DFT results

NaScGe2O6 (space group C2/c, #15) (calculated at 300 K) was studied in DFT-r2SCAN, where its cubic forces at classical thermal displacements percent of harmonic equals 16, its four phonon percent of heat carrying phonons scattering equals 23 and its tunnelling percent of conductivity equals 21. Within r2SCAN+rVV10, InGeTe3 (space group P-31m, #162) (calculated at 300 K) is found to have a median speed (heat carriers along the worst direction) of 1.1 km/s and a median lifetime (heat carriers along the worst direction) of 48 ps. Within DFT-r2SCAN, NbVZn4 (space group F-43m, #216) is found to have an elastic constant (C11) of 221 GPa, an elastic constant (C12) of 58.5 GPa and an elastic constant (C44) of 65.4 GPa. Within r2SCAN+rVV10, LaMg3Bi3 (space group P6_3/m, #176) is found to have a band centre from the valence band top (filled shells, Bi 6p) of -1.97 eV. Within DFT-r2SCAN, Li5NBr2 (space group Immm, #71) (under 8 GPa pressure) is found to have a lattice constant a of 3.744 Å, a lattice constant b of 5.598 Å, a lattice constant c of 10.78 Å, a density of 3.066 g/cm³, a mean distance to the nearest neighbour of 2.002 Å and a shortest distance from N to its first shell of neighbours of 1.838 Å. In the lab, Li5NBr2 (Immm) shows a = 6.024, b = 11.796, c = 3.907 Å (powder X-ray diffraction, on the paper's own axes). Ga2AlTe3 (space group C2/m, #12) was studied in r2SCAN+rVV10, where its formation energy equals -0.43 eV/atom. κ-gallium oxide (space group Pna2_1, #33) (calculated at 600 K) was studied in DFT-r2SCAN, where its lattice thermal conductivity equals 2.0 W/(m K), its isotopically pure lattice thermal conductivity equals 2.0 W/(m K), its lattice thermal conductivity in 100 nm grains equals 1.8 W/(m K), its lattice thermal diffusivity equals 0.53 mm²/s, its isochoric heat capacity equals 3.74 MJ/(m³ K) and its heat capacity weighted anharmonic linewidth percent of frequency equals 7.2. Within DFT-HSE06, Gd12Ga4O23 (space group Pm, #6) is found to have a calculated band gap of 3.60 eV. Electrons in SrSnSiS4 (space group P21/m) was studied in HSE06 + spin-orbit coupling, where its Seebeck coefficient at 900 K (doping 1e+18 per cm³) equals -675 μV/K, its Seebeck coefficient at 900 K (doping 1e+19 per cm³) equals -477 μV/K, its Seebeck coefficient at 900 K (doping 1e+20 per cm³) equals -278 μV/K and its Seebeck coefficient at 900 K (doping 1e+21 per cm³) equals -83 μV/K. Within DFT (LDA), a (110)-oriented film of Cs2In2As2S (around 12 Å in thickness, indices relative to the ordered structure's axes, outermost Cs exchanged for Tl) is found to have an ionization potential of 4.89 eV. Within MS0, Ba2IrPtS6 (space group Fm-3m, #225) is found to have a volume of 22.2 Å³/atom. tetragonal La2O2Te(101) covered by orthorhombic KAuO2(011) was studied in r2SCAN+rVV10, where its work of separation equals 0.80 J/m², its shortest distance across equals 2.53 Å and its interface dipole equals 0.81 eV. CuZnF5 (space group P21/c) was studied in DFT-r2SCAN, where its log moment slope with log volume equals -0.25 and its hydrostatic bulk modulus equals 48.7 GPa. Within DFT-r2SCAN, LaAuGa3 (space group Cmcm, #63) is found to have an electrons per atom (filled shells, Ga 4s) of 1.1, a band centre from the Fermi level (filled shells, Ga 4s) of -6.64 eV, an electrons per atom (filled shells, Ga 4p) of 2.1 and a band centre from the Fermi level (filled shells, Ga 4p) of -3.46 eV. YbRu3B2 (space group P6/mmm) was studied in DFT-r2SCAN, where its magnetic moment equals 0.15 μB/atom. In(101) on zinc blende-structured SiC(110) was studied in r2SCAN+rVV10 (remark: this method failed its lab check), where its work of separation equals 1.77 J/m², its work of adhesion (at most twice the metal's surface energy) equals 1.03 J/m² and its contact angle equals 0 degrees. Experiment gives In on SiC a work of adhesion of 0.175 J/m² (1073 K, liquid metal). PdAu2O4 (space group P4/ncc, #130) was studied in DFT-r2SCAN (remark: metallic, and in good metals electrons carry most of the heat), where its bulk over shear modulus equals 3.66, its longitudinal sound speed equals 4.56 km/s, its transverse sound speed equals 2.04 km/s, its mean sound speed equals 2.30 km/s, its Debye temperature equals 293 K and its minimum lattice thermal conductivity equals 0.88 W/(m K). Within DFT-r2SCAN, FeNi12Sn3 (space group P4/mmm, #123) is found to have a plasma frequency of 2.37 eV, a rms Fermi velocity of 2.43 ×10⁵ m/s, a resistivity times mean free path of 27.0 ×10⁻¹⁶ Ω m², a lowest plasma frequency of 1.82 eV, a highest plasma frequency of 2.61 eV and a resistivity times mean free path along best axis of 22.5 ×10⁻¹⁶ Ω m². Within DFT-PBEsol, N_O (site 5 of 8) in Hf2SnGeO8 (space group Pm, #6) (1/16 substitution) is found to have a net spin moment of the cell of 1 μB and a largest spin moment on one atom of 0.622 μB. Fe7Pt6 (space group R-3m, #166) (double counting: fixed, kelvin: 600) was studied in r2SCAN+DMFT at 600 K with a fixed double counting, paramagnetic, where its paramagnet's gap by DMFT equals 0.0 eV. Within r2SCAN+rVV10, selenium (Se) (space group P3_221, #154) is found to have a nearest neighbours (Se–Se) of 2.35 Å. Within r2SCAN+U, NiCoCrO4 (space group P4_122, #91) is found to have a bulk modulus of 206 GPa. CaPt2InGe (space group P4/nmm, #129) was studied in DFT-r2SCAN, where its field gradient Vzz (Ca) equals 1.12 ×10²¹ V/m², its field gradient's asymmetry (Ca) equals 0.00, its quadrupole coupling size (Ca) equals 1.10 MHz, its highest NQR line (Ca) equals 0.237 MHz, its field gradient Vzz (In) equals -5.83 ×10²¹ V/m² and its field gradient's asymmetry (In) equals 0.00. Within DFT-r2SCAN, sodium hydride (NaH) (space group Fm-3m, #225) is found to have an isochoric specific heat at 298 K of 1.40 J/(g K).